With DFT-HSE06, we obtain for Na2TiO3 [P-1] a high-frequency dielectric constant ε_∞ of 3.62, a frequency of the lowest Γ-point optical mode of 81 cm-1, an ω_max(Γ) with LO–TO splitting of 718 cm-1, a Δn(0) of 3.02 and a wavenumber of the lowest infrared-active vibration of 119 cm-1.
With r²SCAN+rVV10, we obtain for Bi2TeI [R-3m] a magnetization M of 0.00 μB/atom.
With r²SCAN+rVV10, we obtain for TlZrTe3 [Pmmn] a solar absorption efficiency of a flat surface of 54 %, a plasmonic FOM (−Re ε/Im ε) at 633 nm of 0.00 and a reflectance R at λ = 633 nm of 38 %.
With PBE force theorem, mean field, we obtain for HfMnP [Pnma] (transition: Curie) a Curie temperature T_C in the mean-field approximation (force theorem) of 860 K.
With DFT-HSE06, we obtain for Ca3NSb [Pm-3m] (+1.6% uniaxial strain along [001]) a calculated direct gap E_g,dir of 1.066 eV.
Calculations on a sheet of CdCl2 [R-3m] (1 layer) with rev-vdW-DF2 yield a cleavage energy E_cl of 0.19 J m-2.
With DFT-r2SCAN, we obtain for silver antimony selenide (AgSbSe2) [C2/c] a cell volume per atom of 26.7 Å³/atom.
With DFT-PBE, we obtain for Sb2TiAlO6 [Pmm2] (at 5 gigapascals) (remark: doubtful: it relaxed to a cell whose proportions differ from the given one's by over 8%) a DOS within ~0.2 eV of E_F of 0.264 states/eV per atom, a DOS spin polarization near E_F of 36.22 % and a largest local magnetic moment (spin contribution) of 0.325 μ_B.
With r²SCAN+rVV10, we obtain for Ac2CuTcO6 [P21/c] a calculated electronic band gap of 0.75 eV.
Calculations on strontium orthotellurate (Sr3TeO6) [R-3] with DFT-r2SCAN yield a cell volume per atom of 15.0 Å³/atom. Experiment gives Sr3TeO6 (P-1) a volume of 14.36 Å³/atom (296 K, diffraction).
Calculations on TmNiSb [F-43m] with DFT-PBE yield a volumetric mass density of 9.30 g/cm3 and an energy above the convex hull of competing phases of -127 meV per atom.
Calculations on ZrCu4In [F-43m] with DFT-r2SCAN yield a volumetric mass density of 8.75 g/cm3, a cohesion energy of 4.10 eV per atom and an electronic density of states at the Fermi level N(E_F) of 0.529 per eV per atom.